Q: What does r2SCAN + SOC give for CuInZrS₃ in Cmcm (remark: The undoped crystal's own electrons and holes change the coefficient by 10 μV/K or more up to 10¹⁸ per cm³ at 600 K and up to 10¹⁹ at 900 K, and the second set's often at heavier doping and lower temperature too. Those values hang on the gap, and on giving electrons and holes the same relaxation time. r2SCAN usually makes a gap too narrow. HSE06 gives these bands a gap of 1.14 eV)?
A: The thermoelectric power of the undoped crystal at 600 K with density-of-states scattering is 344 uV/K and the thermoelectric power of the undoped crystal at 900 K with density-of-states scattering is 199 uV/K.

Task: estimate the HSE06 result for Li₃Tb₂YSe₆ in C2/m (remark: 4f levels left out).
Answer: calculated bandgap 2.34 eV

Q: What does r2SCAN + SOC give for K₂TcBr₄Cl₂ in C2/m?
A: The orbital magnetic moment of bromine with spins along [0.84 0 1] is 0.001 Bohr magnetons and the orbital magnetic moment of chlorine with spins along [0.84 0 1] is 0.001 Bohr magnetons.

Q: What does PBEsol give for Ga₅P₂BiSb₂ in R3m?
A: The average volume per atom is 25.6 Å3/atom.

Task: estimate the r2SCAN+U result for Li₅Cu(PO₄)₂ in Pm.
Answer: mass density 3.03 g/cm^3 and E_compound − E_competing phases 10 meV per atom

Q: What does r2SCAN give for Tutton salt K₂Zn(SeO₄)₂·6H₂O?
A: The formation energy relative to the convex hull is 0.0 meV per atom, the crystal binding energy relative to isolated atoms is 3.63 eV per atom and the mass density is 2.60 g/cm^3.

Task: estimate the r2SCAN result for the Ag₂BeSiTe₄(101) surface in I4̄.
Answer: surface formation energy 0.32 J/m2

Q: What does r2SCAN give for La₆Ni₂Al in Immm?
A: The imaginary part of the interband dielectric function at 3 eV is 12 and the imaginary part of the interband dielectric function at 5 eV is 5.1.

Q: What does PET-MAD-S 1.6 (machine-learned potential) give for In₃Ga₂As₂Sb₃ in C2 (remark: without LO-TO splitting)?
A: The ω_max(Γ) is 233 cm-1.

Task: estimate the r2SCAN+rVV10 result for MnSn₂Te₄ in C2/m.
Answer: phonon free energy at 50 K 16 meV per atom, phonon free energy at 100 K 8 meV per atom, phonon free energy at 200 K -24 meV per atom, phonon free energy at 298 K -68 meV per atom, phonon free energy at 600 K -246 meV per atom and phonon free energy at 1000 K -542 meV per atom

Q: What does r2SCAN give for Mg₃Au₃Al₂ in P6₃/mcm?
A: The ρλ product along the least favorable axis is 16.3 ×10⁻¹⁶ Ω m².

Q: What does r2SCAN give for Pt₅ZnBi in P4/mmm?
A: The ε′(633 nm) is -10 and the Im(ε) at 633 nm is 33.

Task: estimate the HSE06 result for the Ba₆Te₂Se₃S(112̄) surface in C2/m (outermost layer Ba₆Te₂Se₃S, subsurface Ba₆Te₂Se₃S, from the bulk band edges).
Answer: surface ionization energy 4.71 eV

Task: estimate the r2SCAN+U result for CaFeF₄ in C2/c.
Answer: phonon free energy at 50 K 47 meV per atom, phonon free energy at 100 K 45 meV per atom, phonon free energy at 200 K 33 meV per atom, phonon free energy at 298 K 12 meV per atom, phonon free energy at 600 K -92 meV per atom and phonon free energy at 1000 K -288 meV per atom

Task: estimate the HSE06+D3 result for Cu2CdSiS4 in Pmn21.
Answer: average volume per atom 18.6 Å3/atom
In the lab, it shows a volume of 19.24 Å³/atom (diffraction).

Q: What does r2SCAN give for the (10-11) surface of La3Ir2 in R-3 (ending in Ir over La and La)?
A: The work function Φ is 2.78 eV.